Calculated properties

[r2SCAN] Sr3Ag4Au4 (Immm, no. 71): C_abs/V of a small sphere in water (400–700 nm) = 32 μm²/μm³, C_abs/V of a small sphere in water (700–1350 nm) = 7.8 μm²/μm³
[PBEsol] Cd4HgS3Se2 (Imm2): lowest optical phonon frequency at Γ (imaginary shown as negative) = 27.19 cm⁻¹, direction-averaged lattice contribution to the thermal conductivity at 300 K = 2.671 W m-1 K-1, mean κ_lat of the monoisotopic crystal at T = 300 K = 2.697 W m-1 K-1
[r²SCAN+rVV10] K3InPa2Te6 (C2/m, no. 12): energy offset ΔE to the next same-spin valence band = 0.07 eV
[a learned potential] glassy Ge0.06Sb0.23Te0.227Se0.483: density ρ = 5.121 g/cm^3, atomic density (N) = 31.000 atoms/nm³
[PBEsol] IrPdCuAl (F-43m, no. 216), +0.5% axial strain in the [110] direction: lowest optical phonon frequency at Γ (imaginary shown as negative) = 152.9 cm⁻¹
[r2SCAN] SrOs4Sb12 (Im-3, no. 204): average net Bader charge per Sr atom = 1.44 e, average net Bader charge per Os atom = -0.70 e, average net Bader charge per Sb atom = 0.11 e
[r2SCAN] Sr3Au9Ga2 (Immm, no. 71): ε″ (interband, 3 eV) = 6.4, ε″ (interband, 5 eV) = 5.3
[r²SCAN + SOC] strontium zinc tantalate (P-3m1, no. 164), n-type carriers: maximum power factor per unit relaxation time (PF/τ) at 300 K = 7.6 ×10¹⁰ W/(m K² s), maximum power factor per unit relaxation time (PF/τ) at 600 K = 25 ×10¹⁰ W/(m K² s), maximum power factor per unit relaxation time (PF/τ) at 900 K = 43 ×10¹⁰ W/(m K² s)
[SevenNet-l3i5 (machine-learned potential)] La2FeTe (R-3m, no. 166): lowest optical phonon frequency at Γ (imaginary shown as negative) = 17.11 cm⁻¹
[PBEsol + SOC] Sc4Bi3Te (Cmmm, no. 65): superconducting Tc for a Coulomb pseudopotential of 0.10 = 0.00 K, superconducting Tc for a Coulomb pseudopotential of 0.16 = 0.00 K
[r²SCAN+U+rVV10] Fr3V2Br9 (P63/mmc): specific heat at constant volume at 298 K = 0.227 J/(g K)
[r²SCAN+rVV10 with HSE06 band edges] RbBSe3 (P21/c, no. 14), Br_Se, Wyckoff position 4e at (0.04, 0.69, 0.86): ZPL position for electron capture by a center of charge 0 = 1.14 eV, reorganisation energy λ for electron capture by a centre of charge 0 = 0.69 eV, mean energy of the phonons coupled to electron capture by a center of charge 0 = 27 meV, lower limit of the Huang-Rhys parameter for electron capture at q = 0 = 25.1, classical CC-diagram barrier to nonradiative electron trapping by a defect of charge 0 = 0.07 eV
[mBEEF] tantalum nitride (Pm-3m, no. 221): mean density of states in a window of roughly ±0.2 eV centred on EF = 0.694 states/eV per atom
[PET-MAD-S 1.6+D3(BJ) (machine-learned potential)] GaBr2I (P-1, no. 2), P = 4 GPa: lowest optical phonon frequency at Γ (imaginary shown as negative) = 44.63 cm⁻¹
[r2SCAN] ZnMoO4 (C2/m): electron effective mass for density of states calculations = 4.1 m₀, effective density of states in the conduction band at 300 K = 2.1e+20 per cm³, CB1–CB2 separation = 0.20 eV, effective mass (holes) = 6.4 m₀, hole DOS mass mdh = 9.6 m₀, effective valence band density of states (300 K) = 7.5e+20 per cm³
[r²SCAN+rVV10] ordered Cs2K0.5Na0.5Sb (P-6m2, no. 187): average net Bader charge per Cs atom = 0.63 e, average net Bader charge per K atom = 0.70 e, average net Bader charge per Na atom = 0.75 e, average net Bader charge per Sb atom = -1.98 e
[r2SCAN] Mg2Cu3Ge2 (C2/m, no. 12): R at λ = 450 nm = 57 %, R at λ = 550 nm = 61 %, R at λ = 633 nm = 64 %, R at λ = 650 nm = 64 %
[HSE06] TaOsTe4 (Pmn21): theoretical band gap Eg = 0.0 eV
[r²SCAN+U+rVV10] Hg2CrF8 (C2/m, no. 12): energy above hull (E_hull) = 33 meV atom⁻¹, density ρ = 6.59 g/cm^3, DFT+SOC formation energy = -2.044 eV/atom
[r²SCAN+rVV10] indium bismuthide (P4/nmm, no. 129): temperature derivative of thermal pressure in the a direction at 300 K = 2.0 MPa/K, b-axis thermal pressure coefficient at 300 K = 2.0 MPa/K, thermal pressure slope ∂Pth/∂T along c at 300 K = 1.1 MPa/K
[r²SCAN+rVV10] K3DyAs2S8 (C2/c): average net Bader charge per K atom = 0.84 e, average net Bader charge per Dy atom = 1.98 e, average net Bader charge per As atom = 1.21 e, average net Bader charge per S atom = -0.87 e
[r2SCAN] EuCu4P3 (P4/mmm, no. 123): volume per atom = 15 A^3/atom; vs experimental value: volume 15.31 Å³/atom (293 K, diffraction)
[revPBE0] half-Heusler TiPdGe: lowest optical phonon frequency at Γ (imaginary shown as negative) = 208.1 cm⁻¹
[PBEsol] Ba2Zr2AsP (Imma): volume per atom = 31 A^3/atom
[r²SCAN+U] Li2Fe3SnO8 (Cc): effective valence band density of states (300 K) = 1.7e+20 per cm³, energy offset ΔE to the next same-spin valence band = 0.09 eV, energy distance to the opposite-spin VBM = 0.23 eV
[HSE06] NbRuSi (P4/nmm, no. 129): volume per atom = 15 A^3/atom
[r²SCAN+U+rVV10 and HSE06] Rb3V2Br9 (P63/mmc): wavenumber of the highest-lying longitudinal polar phonon = 301 cm⁻¹
[r²SCAN+rVV10] WNbSeTe3 (P3m1, no. 156): volume per atom = 25 A^3/atom
[r²SCAN+rVV10] Ba2MnScTe5 (Cmc21), at 300 K: median heat-carrier speed in the least thermally conductive direction = 0.83 km/s, median τ of heat-carrying phonons along the direction of lowest κ = 16 ps
[LDA] Ni2SiGe (Fm-3m): mean density of states in a window of roughly ±0.2 eV centred on EF = 0.380 states/eV per atom, average vF = 6.558 10⁵ m/s
[r²SCAN+rVV10 with HSE06 band edges] AuAlTe2 (Ibam, no. 72), Te_Al: number of unpaired electrons per defect of charge +1 = 0.00, number of unpaired electrons per defect of charge 0 = 1, number of unpaired electrons per defect of charge -1 = 0.00
[r2SCAN] TaZnGa2 (P4/mmm, no. 123): volume per atom = 15 A^3/atom